Computed values

trigonal Mg2CaSb2 (space group #164) by PBEsol+D3 => directionally averaged hole effective mass (harmonic mean) 0.210 m0
zinc-blende AlAs (space group F-43m) by GGA-PBEsol (remark: doubtful) => average volume per atom 22.9 Å^3/atom [experimental value: volume 22.67 Å³/atom (diffraction)]
monoclinic SnZnCs6S6 (space group #8), +2.4% biaxial strain in the (100) plane, other dimensions held by GGA-PBEsol (remark: doubtful) => directionally averaged hole effective mass (harmonic mean) 6.668 m0
monoclinic Si3O4BrCl3 (space group #5) by r²SCAN => clamped-ion permittivity ε_∞ computed with the r2SCAN functional 1.94
orthorhombic AlGa2ScN4 (space group #65) by GGA-PBEsol (remark: without LO-TO splitting) => highest-frequency Γ mode without LO–TO splitting 681 cm^-1
orthorhombic Al2NiSc (space group #63) by r²SCAN => total magnetic moment per atom 0.00 μB/atom
Ba2NiTcO6 (space group Fm-3m) by r2SCAN+U => mass per unit volume 6.75 g/cc, density of states at the Fermi level 0.46 per eV per atom
tetragonal ZnBaBr4 (space group #121) by r2SCAN+rVV10 => average volume per atom 33.7 Å^3/atom
tetragonal SnTl4S4 (space group #114) by r²SCAN => calculated minimum direct energy gap 1.66 eV [experimental value: SnTl4S4 (P21/c): band gap 1.31 eV]
LiBeB (space group P21/m) by linear response in PBEsol => electron-phonon coupling strength 0.24
tetragonal BiPd2Gd (space group #139) by r²SCAN => largest local moment 7.07 μB, μ_0M_s 0.00 T, spin polarization ratio at the Fermi energy (absolute value) 0.0 %, energetic preference for ferromagnetism over the lowest-lying alternative ordering -4.2 meV per magnetic atom
hexagonal VNbAs (space group #189) by r²SCAN => Fermi velocity 2.17 10⁵ m/s
PON (space group P212121) by r²SCAN => mass per unit volume 2.77 g/cc, decomposition energy (negative if stable) 17 meV/atom, E_coh 4.94 eV per atom
orthorhombic AuBrF (space group #72) by r²SCAN => formation energy from the elements -0.60 eV per atom
cubic NbTaNa6Se8 (space group #216) by HSE06 => calculated VBM–CBM gap 3.39 eV
trigonal CdSrAsH (space group #156) by DD-r2SCANH with spin-orbit coupling => DD-r2SCANH minimum direct gap minus fundamental gap 0.03 eV
In2BAsSb2 (space group I-4m2) by LDA => calculated VBM–CBM gap 0.00 eV
orthorhombic BiSI (bismuth thioiodide) (space group #59) by r2SCAN+rVV10 => total magnetic moment per atom 0.00 μB/atom
Mg(IO3)2 (space group P21) by an optimally tuned hybrid (PBE-based, with a spin-orbit correction) => offset of the lowest direct gap above the band gap, calculated with the optimally tuned hybrid 0.06 eV
cubic NbSc3H8 (space group #221) by r²SCAN => total magnetic moment per atom 0.00 μB/atom
monoclinic SnCdP2Se6 (space group #4) by r²SCAN => average volume per atom 27.2 Å^3/atom
monoclinic MoCrLiF6 (space group #15) by GGA-PBE => calculated VBM–CBM gap 0.67 eV
AgInS2 (space group P3m1) by r2SCAN+rVV10 => average volume per atom 21.3 Å^3/atom [experimental value: AgInS2 (R-3m): volume 19.76 Å³/atom (diffraction)]
hexagonal GaBeY (space group #187), no spin by r²SCAN => shear modulus of elasticity 64 GPa, tensile modulus 153 GPa
tetragonal RuTiGe (space group #129) by GGA-PBEsol => c33 271.9 GPa, c44 26.12 GPa, isotropically averaged Drude plasma energy 3.256 eV, intraband plasma energy for polarisation parallel to the basal plane 3.333 eV, c-axis Drude plasma frequency 3.096 eV, directionally averaged resistivity–mean free path product 20.55 10⁻¹⁶ Ω m²
TlSe-type GaInTe2 by GGA-PBE => formation energy from the elements -0.30 eV per atom
InGaPS (space group P-3m1) by r2SCAN+rVV10 => electron effective mass for density of states calculations 0.15 m0, smallest principal value of the conduction-band effective mass tensor 0.10 m0, maximum directional electron effective mass 0.20 m0, energy of the next band above the CBM at the same k-point, relative to the CBM 1.05 eV, valence-band DOS effective mass 1.68 m0, lowest hole effective mass in any crystal direction 0.16 m0
rutile tin(IV) oxide (space group #136), -0.8% biaxial strain in the (001) plane by PBE+rVV10L => directionally averaged hole effective mass (harmonic mean) 1.393 m0
tetragonal Al2ScN3 (space group #119), -0.5% uniaxial strain along [110] by SevenNet-0 (machine-learned potential) => average volume per atom 11.9 Å^3/atom
triclinic InAlP6O18 (space group #1) by GGA-PBE => formation energy from the elements -2.22 eV per atom
hexagonal rhenium diboride, (10-10) slab, 5.0 Å film by r²SCAN (remark: doubtful: it includes the strain energy of another functional's geometry) => surface energy 3.19 J/m2
In2BrCl (space group Amm2) by a fit to the RPA's screening (on r2SCAN's bands) => inverse screening length 1.15 Å⁻¹